DFT results

Within r2SCAN, WRhPt [Imm2] is found to have an energy above hull of 0.0 meV/atom, a cohesive energy of 6.67 eV/atom, a states at Fermi level of 0.53 per eV per atom, an unenhanced Sommerfeld coefficient of 3.75 mJ/(mol K²), a density of 18.1 g/cm³ and a formation energy with spin-orbit coupling of -0.293 eV/atom.

Within r2SCAN, LaCu2Sn2 [P21/m] is found to have an energy above hull of 0.0 meV/atom, a cohesive energy of 4.15 eV/atom, a states at Fermi level of 0.36 per eV per atom, an unenhanced Sommerfeld coefficient of 4.25 mJ/(mol K²), a density of 7.79 g/cm³ and a formation energy with spin-orbit coupling of -0.502 eV/atom.

Within r2SCAN, NiCuAs [P4/nmm] is found to have an energy above hull of 67 meV/atom, a cohesive energy of 3.94 eV/atom, a states at Fermi level of 0.62 per eV per atom, an unenhanced Sommerfeld coefficient of 4.35 mJ/(mol K²) and a density of 8.23 g/cm³.

Within r2SCAN, palladium sesquioxide (Pd2O3) [Cmmm] is found to have an energy above hull of 0.0 meV/atom, a cohesive energy of 3.85 eV/atom, a states at Fermi level of 0.30 per eV per atom, an unenhanced Sommerfeld coefficient of 3.50 mJ/(mol K²) and a density of 7.62 g/cm³.

Y3Ir2Si3 [Cmcm] was studied in r2SCAN, where its energy above hull equals 9 meV/atom, its cohesive energy equals 6.15 eV/atom, its states at Fermi level equals 0.46 per eV per atom, its unenhanced Sommerfeld coefficient equals 8.56 mJ/(mol K²), its density equals 8.02 g/cm³ and its formation energy with spin-orbit coupling equals -1.069 eV/atom.

La2PS [R-3m] was studied in r2SCAN+rVV10, where its energy above hull equals 0.0 meV/atom, its cohesive energy equals 5.97 eV/atom, its states at Fermi level equals 0.36 per eV per atom, its unenhanced Sommerfeld coefficient equals 3.44 mJ/(mol K²) and its density equals 5.35 g/cm³.

Within r2SCAN, ZrNb2Co9 [R-3m] is found to have an energy above hull of 47 meV/atom, a cohesive energy of 5.17 eV/atom, a states at Fermi level of 1.13 per eV per atom, an unenhanced Sommerfeld coefficient of 31.9 mJ/(mol K²) and a density of 8.69 g/cm³.

Within r2SCAN, Ni2SiAs [Pbca] is found to have an energy above hull of 46 meV/atom, a cohesive energy of 4.59 eV/atom, a states at Fermi level of 0.36 per eV per atom, an unenhanced Sommerfeld coefficient of 3.36 mJ/(mol K²) and a density of 6.96 g/cm³.

Within r2SCAN, CsMo6Se7 [R-3] is found to have an energy above hull of 8 meV/atom, a cohesive energy of 4.48 eV/atom, a states at Fermi level of 0.38 per eV per atom, an unenhanced Sommerfeld coefficient of 12.5 mJ/(mol K²) and a density of 6.09 g/cm³. Experimentally, it has a density of 6.33 g/cm³ (X-ray density from lattice parameters).

Within r2SCAN, Cu2Zn3 [P-3m1] is found to have an energy above hull of 85 meV/atom, a cohesive energy of 2.48 eV/atom, a states at Fermi level of 0.34 per eV per atom, an unenhanced Sommerfeld coefficient of 4.00 mJ/(mol K²) and a density of 7.59 g/cm³.

Pd2AuIn2 [P4/mbm] was studied in r2SCAN, where its energy above hull equals 39 meV/atom, its cohesive energy equals 3.72 eV/atom, its states at Fermi level equals 0.34 per eV per atom, its unenhanced Sommerfeld coefficient equals 4.00 mJ/(mol K²), its density equals 11.67 g/cm³ and its formation energy with spin-orbit coupling equals -0.431 eV/atom.

BaCd11 [I41/amd] was studied in r2SCAN, where its energy above hull equals 0.0 meV/atom, its cohesive energy equals 1.35 eV/atom, its states at Fermi level equals 0.20 per eV per atom, its unenhanced Sommerfeld coefficient equals 5.8 mJ/(mol K²) and its density equals 8.09 g/cm³. Experiment gives BaCd11 (I41/amd) a density of 8.2 g/cm³ (BaCd11 type, directly measured).

Within r2SCAN, Mg2Pd7Sb2 [Imm2] is found to have an energy above hull of 84 meV/atom, a cohesive energy of 3.89 eV/atom, a states at Fermi level of 0.33 per eV per atom, an unenhanced Sommerfeld coefficient of 8.5 mJ/(mol K²), a density of 9.34 g/cm³ and a formation energy with spin-orbit coupling of -0.495 eV/atom.

Within r2SCAN+U, Cr2VO6 [Pbcn] is found to have an energy above hull of 48 meV/atom, a states at Fermi level of 0.08 per eV per atom, an unenhanced Sommerfeld coefficient of 1.62 mJ/(mol K²) and a density of 4.85 g/cm³.

Y4PtGe8 [Pmm2] was studied in r2SCAN, where its energy above hull equals 61 meV/atom, its cohesive energy equals 4.80 eV/atom, its states at Fermi level equals 0.33 per eV per atom, its unenhanced Sommerfeld coefficient equals 10.0 mJ/(mol K²), its density equals 6.92 g/cm³ and its formation energy with spin-orbit coupling equals -0.707 eV/atom.

Co2TiSn [P63/mmc] was studied in r2SCAN, where its energy above hull equals 128 meV/atom, its cohesive energy equals 4.60 eV/atom, its states at Fermi level equals 0.20 per eV per atom, its unenhanced Sommerfeld coefficient equals 1.92 mJ/(mol K²), its density equals 8.16 g/cm³ and its formation energy with spin-orbit coupling equals -0.245 eV/atom. In the lab, Co2TiSn (AlCu2Mn type, Fm-3m) shows a density of 8.49 g/cm³ (X-ray density). In the lab, Co2TiSn (Fm-3m) shows a formation enthalpy of -154 kJ/mol (powder, 298 K, high-temperature direct synthesis calorimetry).

La2GaSi [P21/m] was studied in r2SCAN, where its energy above hull equals 0.0 meV/atom, its cohesive energy equals 4.62 eV/atom, its states at Fermi level equals 0.40 per eV per atom, its unenhanced Sommerfeld coefficient equals 3.80 mJ/(mol K²) and its density equals 5.76 g/cm³.

Within r2SCAN+rVV10, CaYSb [I4/mmm] is found to have an energy above hull of 78 meV/atom, a cohesive energy of 4.07 eV/atom, a states at Fermi level of 0.54 per eV per atom, an unenhanced Sommerfeld coefficient of 3.84 mJ/(mol K²), a density of 4.85 g/cm³ and a formation energy with spin-orbit coupling of -0.956 eV/atom.

Within r2SCAN, YPd3Pt2 [R-3m] is found to have an energy above hull of 57 meV/atom, a cohesive energy of 5.25 eV/atom, a states at Fermi level of 0.60 per eV per atom, an unenhanced Sommerfeld coefficient of 8.52 mJ/(mol K²), a density of 13.44 g/cm³ and a formation energy with spin-orbit coupling of -0.608 eV/atom.

Within r2SCAN, CaMg2Cu [P4/nmm] is found to have an energy above hull of 72 meV/atom, a cohesive energy of 2.41 eV/atom, a states at Fermi level of 0.53 per eV per atom, an unenhanced Sommerfeld coefficient of 4.96 mJ/(mol K²) and a density of 2.71 g/cm³.

Ba3Ir4Zn2 [C2/m] was studied in r2SCAN, where its energy above hull equals 60 meV/atom, its cohesive energy equals 4.47 eV/atom, its states at Fermi level equals 0.60 per eV per atom, its unenhanced Sommerfeld coefficient equals 12.78 mJ/(mol K²), its density equals 9.96 g/cm³ and its formation energy with spin-orbit coupling equals -0.299 eV/atom.

YFe2SiB [I4mm] was studied in r2SCAN, where its energy above hull equals 98 meV/atom, its cohesive energy equals 5.27 eV/atom, its states at Fermi level equals 0.19 per eV per atom, its unenhanced Sommerfeld coefficient equals 2.25 mJ/(mol K²) and its density equals 5.98 g/cm³.

Within r2SCAN, BaLaMg4 [F-43m] is found to have an energy above hull of 38 meV/atom, a cohesive energy of 2.22 eV/atom, a states at Fermi level of 0.81 per eV per atom, an unenhanced Sommerfeld coefficient of 11.46 mJ/(mol K²) and a density of 3.34 g/cm³.

Within r2SCAN+rVV10, AuCrTe4 [P2/m] is found to have an energy above hull of 0.0 meV/atom, a cohesive energy of 3.18 eV/atom, a states at Fermi level of 0.07 per eV per atom, an unenhanced Sommerfeld coefficient of 0.96 mJ/(mol K²), a density of 7.59 g/cm³ and a formation energy with spin-orbit coupling of -0.247 eV/atom.

Within r2SCAN, Co4Ni7Cu [P-3m1] is found to have an energy above hull of 29 meV/atom, a cohesive energy of 4.60 eV/atom, a states at Fermi level of 0.93 per eV per atom, an unenhanced Sommerfeld coefficient of 26.4 mJ/(mol K²) and a density of 9.24 g/cm³.

Mg3Pd2Cu [Cmmm] was studied in r2SCAN, where its energy above hull equals 25 meV/atom, its cohesive energy equals 3.37 eV/atom, its states at Fermi level equals 0.33 per eV per atom, its unenhanced Sommerfeld coefficient equals 4.68 mJ/(mol K²) and its density equals 6.20 g/cm³.

Y4PdAl [F-43m] was studied in r2SCAN, where its energy above hull equals 0.0 meV/atom, its cohesive energy equals 4.52 eV/atom, its states at Fermi level equals 0.95 per eV per atom, its unenhanced Sommerfeld coefficient equals 13.38 mJ/(mol K²) and its density equals 5.14 g/cm³.

Within r2SCAN, Sc2Rh2O7 [Fd-3m] is found to have an energy above hull of 71 meV/atom, a cohesive energy of 5.73 eV/atom, a states at Fermi level of 0.25 per eV per atom, an unenhanced Sommerfeld coefficient of 6.6 mJ/(mol K²) and a density of 5.75 g/cm³.

YMn9Fe3 [C2/m] was studied in r2SCAN, where its energy above hull equals 74 meV/atom, its cohesive energy equals 3.59 eV/atom, its states at Fermi level equals 0.63 per eV per atom, its unenhanced Sommerfeld coefficient equals 19.5 mJ/(mol K²) and its density equals 6.59 g/cm³.

Within r2SCAN, Li3Pa3ZrSe8 [R-3m] is found to have an energy above hull of 41 meV/atom, a cohesive energy of 4.85 eV/atom, a states at Fermi level of 0.49 per eV per atom, an unenhanced Sommerfeld coefficient of 17.2 mJ/(mol K²), a density of 6.46 g/cm³ and a formation energy with spin-orbit coupling of -1.531 eV/atom.

Within r2SCAN, Ti2AuAl3 [R-3m] is found to have an energy above hull of 18 meV/atom, a cohesive energy of 4.42 eV/atom, a states at Fermi level of 0.67 per eV per atom, an unenhanced Sommerfeld coefficient of 9.48 mJ/(mol K²), a density of 6.42 g/cm³ and a formation energy with spin-orbit coupling of -0.513 eV/atom.

Within r2SCAN, Sc2BiAs [R-3m] is found to have an energy above hull of 31 meV/atom, a cohesive energy of 4.49 eV/atom, a states at Fermi level of 0.18 per eV per atom, an unenhanced Sommerfeld coefficient of 1.76 mJ/(mol K²), a density of 6.57 g/cm³ and a formation energy with spin-orbit coupling of -1.186 eV/atom.